Calculations on tetragonal Cl5 Cs2 Tl1 (I4mm) with HSE yield a theoretical direct band gap of 3.521 eV and a hole eff. mass (directional harmonic avg.) of 2.423 mₑ. Calculations on free holes in tetragonal Al2 Ge1 N4 Zn1 (I-42m) with r2SCAN + SOC yield a largest ratio of power factor to scattering time at room temperature of 32 ×10¹⁰ W/(m K² s), a largest ratio of power factor to scattering time at 600 K of 75 ×10¹⁰ W/(m K² s) and a largest ratio of power factor to scattering time at 900 K of 95 ×10¹⁰ W/(m K² s). With r²SCAN, we obtain for monoclinic K4 S14 Ti3 (C2/c) a me* at 15° from the (100) plane normal of 0.86 mₑ and a me* (15° from [001]) of 24 mₑ. Calculations on hexagonal Au1 C2 Li1 (P-6m2) with r²SCAN yield a nearest-neighbour C–C distance of 1.24 Å, a shortest Au–C bond length of 1.98 Å and a shortest Li–C bond length of 2.27 Å. With r2SCAN+rVV10, we obtain for orthorhombic F10 Hf2 O2 Rb4 (Pnnm) a volume of 15.6 Å³/atom. Calculations on Ru4Cu3Ag2 (Imm2) with r²SCAN yield a distance from silver to the furthest atom in its first coordination sphere of 2.842 Å. Calculations on triclinic Mg2 Mn1 O6 Te1 (P1) (↑↑↓) with GGA-PBEsol yield a largest atomic spin magnetic moment of 4.352 Bohr magnetons and an E − E(FM start) of -24.21 meV per Mn atom. Calculations on Ba on La's site in BaLa2O4 (Pnma) (site 4c at 0.08 0.25 0.39) with r2SCAN with HSE06 band edges yield a 0–0 transition energy for electron capture starting from charge state 0 of 3.72 eV, a Franck-Condon shift dFC for capture of an electron by a center of charge 0 of 0.86 eV, an average phonon energy for electron capture in charge state 0 of 41 meV, a Huang–Rhys factor (lower bound) for electron capture in the 0 charge state of 21.1, a classical electron capture barrier for charge state 0 of 2.39 eV and a luminescence band maximum for radiative capture of an electron by the defect with charge 0 of 2.87 eV. Calculations on rock-salt PbTe (under uniaxial strain of +3.6% in the [111] direction, other dimensions fixed) with DD-RSH-CAM yield a theoretical Eg of 0.88 eV. As measured, unstrained PbTe (rock-salt, Fm-3m) has a band gap of 0.3 eV. With PET-OMat-S (machine-learned potential), we obtain for tetragonal Co2 Fe9 Mn1 (P4/mmm) a lowest zone-centre optic mode frequency (negative when imaginary) of 120.9 cm^-1. With r²SCAN, we obtain for cubic Cs2 F6 Hg1 Na1 (Fm-3m) a magnetic moment of 0.10 μ_B/atom. Calculations on KF(100) on InTaO4(110) with r2SCAN+rVV10 yield an interface separation energy of 0.608 J m⁻², a shortest film–substrate distance of 2.02 Å and an interfacial dipole of -1.08 eV. Calculations on trigonal C2 Cs2 Pt1 (P-3m1) with r²SCAN yield a cesium 5p occupation number per atom of 6.0, a centre of gravity of the occupied Cs 5p states with respect to the top of the valence band of -9.48 eV, a platinum 5d occupation number per atom of 9.1, a centre of gravity of the occupied Pt 5d states with respect to the top of the valence band of -2.03 eV, a carbon 2p occupation number per atom of 3.3 and a centre of gravity of the occupied C 2p states with respect to the top of the valence band of -3.82 eV. With r2SCAN shifted to the HSE06 gap, we obtain for BaCuIO6 (P312) a refractive index extrapolated to infinite wavelength of 2.01, a clamped-ion dielectric permittivity ε(∞) of 4.05, a refractive index at a wavelength of 589 nm of 2.14, a long-wavelength Δn of 0.179, a 589 nm birefringence of 0.272 and a νd of 7.9. With GGA-PBEsol, we obtain for Pd2PtSn2 (Cmc21) a volume of 17.4 Å³/atom. Calculations on orthorhombic Ca3 N3 W1 (Cmcm) with r²SCAN yield a total spin moment (SOC included) of 0.39 μB per formula unit. With derived from diffusion Monte Carlo on cohesion (with LDA's fixed nodes) and from the RPA on formation and cohesion (on r2SCAN's orbitals), we obtain for beta-Sr2SiO4 (P21/c) a RPA underestimation of the cohesive energy of 0.23 eV per atom. Calculations on monoclinic C6H18SSi2 (C2/c) with r2SCAN+D3(BJ) yield a volume of 9.8 Å³/atom. As measured, it has a volume of 10.43 Å³/atom (100 K, diffraction). With PET-OMat-S+D3(BJ) (machine-learned potential), we obtain for monoclinic F1 I1 O2 (Cc) (biaxial ε∥ = +1%, (010) plane) a lowest zone-centre optic mode frequency (negative when imaginary) of 82.10 cm^-1. Calculations on rhombohedral Cs4 F12 Fe2 K1 Li1 (R-3m) with r2SCAN + SOC yield a magnetic anisotropy constant K of -0.045 MJ/m³ and a magnetocrystalline energy of -0.050 meV per magnetic atom. With PET-OMat-S (machine-learned potential), we obtain for rhombohedral C1 Ir1 V2 (R3m) (under uniaxial strain of -0.5% in the [11-20] direction) a lowest zone-centre optic mode frequency (negative when imaginary) of 121.2 cm^-1. With r²SCAN, we obtain for Cd3Sc2Ge3O12 garnet an n-type DOS effective mass of 0.33 mₑ, an effective density of states for electrons at room temperature of 4.8e+18 cm^-3, an energy difference between the first and second conduction bands of 1.97 eV, an effective hole mass of 11 mₑ, an effective hole mass for density of states calculations of 17 mₑ and a 300 K effective density of valence-band states NV of 1.8e+21 cm^-3. With r2SCAN+rVV10 with HSE06 band edges, we obtain for a H interstitial defect (H_i) in cubic Al1 In7 P8 (F-43m) (at the allowed chemical potentials that minimize its formation energy) a ΔHf (EF = E_VBM + Eg/2) of 1.67 eV. With r²SCAN, we obtain for orthorhombic C1 Ga1 Ti3 (Pmmn) a magnetic moment of 0.00 μ_B/atom. Calculations on tetragonal Cs1 La1 O6 Ti2 (P4/mmm) with r²SCAN yield a theoretical Eg of 2.02 eV. Calculations on a Sr2Si(100)/Mg2Ge(110) junction with r2SCAN+rVV10 with HSE06 band edges yield a valence band lineup (Sr2Si measured from Mg2Ge) of -0.22 eV and a conduction band lineup (Sr2Si measured from Mg2Ge) of 0.15 eV. With r2SCAN+rVV10, we obtain for a rhombohedral Be3 Br6 Hg1(11-20) slab (R-3) an E_ads of CO (this calculation's functional) of -0.52 eV and an internal bond length r of CO(ads) of 1.123 Å. With r2SCANh, we obtain for triclinic Cd1 P8 Sn1 (P-1) a formation energy per atom of -0.01 eV per atom. With r²SCAN, we obtain for cubic Al1 H6 Mn1 Na2 (Fm-3m) a crystallographic density Dx of 2.64 g cm⁻³ and a cohesive energy of 2.34 eV per atom. Calculations on Zr3PdNiCuAl3 (P-6) with MACE-MPA-0 (machine-learned potential) yield a formation energy per atom of -0.62 eV per atom. Calculations on monoclinic Br6 Rb1 Ti1 V1 (C2/c) with r2SCAN+U+rVV10 shifted to the HSE06 gap yield a theoretical excess of the optical onset over the energy gap of 0.01 eV, a direct absorption onset at α = 10 μm⁻¹ of 4.09 eV, an absorption coefficient at 589 nm from direct transitions of 0.00 per μm and an ideal solar cell efficiency for a 0.5 μm thick absorber with direct absorption only of 10.1 %. With MACE-MPA-0 (machine-learned potential), we obtain for tetragonal As2 Cu1 O2 Y2 Zn1 (P-4m2) (biaxial ε∥ = +2.4%, (110) plane) a lowest zone-centre optic mode frequency (negative when imaginary) of 49.23 cm^-1.